Simulation summary

Within DFT (PBE), Zr4GeTe2 (#140) is found to have a magnetic moment of 0.0 Bohr magnetons per atom.
BeAs9 (#156) was studied in DFT (r2SCAN), where its average 700–1350 nm optical absorption per particle volume for a small spherical nanoparticle in water equals 5.9 μm² per μm³ and its average 400–700 nm optical absorption per particle volume for a small spherical nanoparticle in water equals 9.4 μm² per μm³.
Within evGW0 from r²SCAN, KLiZnS2 (#156) is found to have a minimum vertical QP gap in eigenvalue-only self-consistent GW with fixed W (evGW0) of 3.94 eV.
Within r²SCAN+U, K2VF6 (#12) (remark: the magnetic order is undecided) is found to have a largest site-resolved magnetic moment of 0.78 μ_B, a magnetic polarization J of 0.09 T and a FM stabilisation energy against the most favourable competing order of 0.0 meV per magnetic atom.
Within r²SCAN+rVV10, Pd2MnSn (Fm-3m) is found to have a mass density of 9.97 g cm⁻³, an E_compound − E_competing phases of -12 meV per atom, a cohesive energy of 4.50 eV atom⁻¹ and a Fermi-level density of states of 0.37 per eV per atom.
Within r²SCAN+rVV10, Sr2VN3 (#15) is found to have a mass density of 4.68 g cm⁻³, an E_compound − E_competing phases of -207 meV per atom and a cohesive energy of 5.28 eV atom⁻¹.
Sn5Sb4Te3 (#164) was studied in r²SCAN+rVV10, where its mass density equals 6.78 g cm⁻³, its E_compound − E_competing phases equals 52 meV per atom, its cohesive energy equals 3.10 eV atom⁻¹ and its Fermi-level density of states equals 0.52 per eV per atom.
CuIr (P-6m2) was studied in vdW-DF-cx, where its B0 equals 252 GPa.
A freestanding sheet of SbGaSe2Te (#160) (1 layer) was studied in PBE+D3(BJ), where its cleavage energy Ecl equals 0.5 J m-2.
Within DFT (PBEsol), Cu2Mg3S4 (#166) is found to have a mass density of 3.75 g cm⁻³.
half-Heusler LuNiSb (F-43m) was studied in DFT (PBEsol), where its B0 equals 107 GPa.
A freestanding sheet of GaTe (+0.5% biaxial strain in its plane) was studied in PBE0@PBE, where its calculated minimum direct band gap equals 2.747 eV.
CaEuH4 (#11) was studied in DFT (PBE), where its largest site-resolved magnetic moment equals 6.51 μ_B, its magnetic polarization J equals 1.08 T and its FM stabilisation energy against the most favourable competing order equals 2 meV per magnetic atom.
Within r²SCAN+rVV10, FeRhO3 (#148) is found to have a largest site-resolved magnetic moment of 3.80 μ_B, a magnetic polarization J of 0.00 T and a FM stabilisation energy against the most favourable competing order of -152.9 meV per magnetic atom.
WCu (#129) was studied in DFT (PBEsol) (remark: without LO-TO splitting), where its ω_max(Γ) equals 225 cm⁻¹.
Within DFT (r2SCAN), WTcIr2 (#25) is found to have an E_compound − E_competing phases of 26 meV per atom and a Fermi-level density of states of 0.46 per eV per atom.
Within DFT (r2SCAN), NaBeSbF6 (#4) is found to have a mass density of 3.38 g cm⁻³, an E_compound − E_competing phases of 45 meV per atom and a cohesive energy of 4.33 eV atom⁻¹.
Within DFT (r2SCAN), ScPa3S4 (#221) is found to have a volume per atom of 20 Å³/atom.
TiICl2 (#12) was studied in r²SCAN+U+rVV10, where its volume per atom equals 28 Å³/atom.
HfPdPb (#216) was studied in DFT (r2SCAN), where its volume per atom equals 22 Å³/atom.
PbLaO2Br (Cmcm) (start: r²SCAN) was studied in G₀W₀@r²SCAN, where its smallest direct energy gap from single-shot GW with r²SCAN orbitals and eigenvalues equals 5.21 eV and its energy difference between the lowest direct and fundamental quasiparticle gaps (G₀W₀, r²SCAN starting point) equals 0.76 eV.
ZnSiO3 ilmenite was studied in DFT (PBEsol), where its volume per atom equals 9 Å³/atom. Experiment gives ZnSiO3 (C2/c) a volume of 11.05 Å³/atom (diffraction).
Ni2VO4F (#141) was studied in r²SCAN+U, where its FM stabilisation energy against the most favourable competing order equals -16 meV per magnetic atom.
Within PBE0, BNH2 (R3m) is found to have a DFT-PBE0 energy gap Eg of 7.30 eV.
SrAlGeH (#156) was studied in GLLB-SC, where its calculated minimum direct band gap equals 2.077 eV.
Hg2Fe3O2F7 (#12) was studied in r²SCAN+U, where its magnetic moment equals 0.0 Bohr magnetons per atom.
Within DFT (PBE), MoSb (#187) is found to have a volume per atom of 20 Å³/atom.
double perovskite La2NiMnO6 (#14) (transition: Curie) was studied in r²SCAN+U fit to orders, where its Curie-Weiss temperature from energy mapping equals 334 K and its magnon bandwidth from energy mapping equals 173 meV. Measurements on LaMn0.5Ni0.5O3 (alloy, orthorhombic, Pnma) find a Curie-Weiss temperature of 300 K.
Within DFT (PBEsol), InBAs2 (#160) is found to have a N(E) within ~0.2 eV of EF of 0.132 states/eV per atom.
Li2AuBi (#216) was studied in DFT (r2SCAN), where its mass density equals 9.10 g cm⁻³, its E_compound − E_competing phases equals 30 meV per atom, its cohesive energy equals 2.68 eV atom⁻¹ and its Fermi-level density of states equals 0.10 per eV per atom.
Within hybrid DFT (HSE06), KInI2 (#166) is found to have a calculated VBM–CBM gap of 3.2 eV.
LuAgSe2 (I41md) was studied in r²SCAN+rVV10, where its magnetic moment equals 0.0 Bohr magnetons per atom.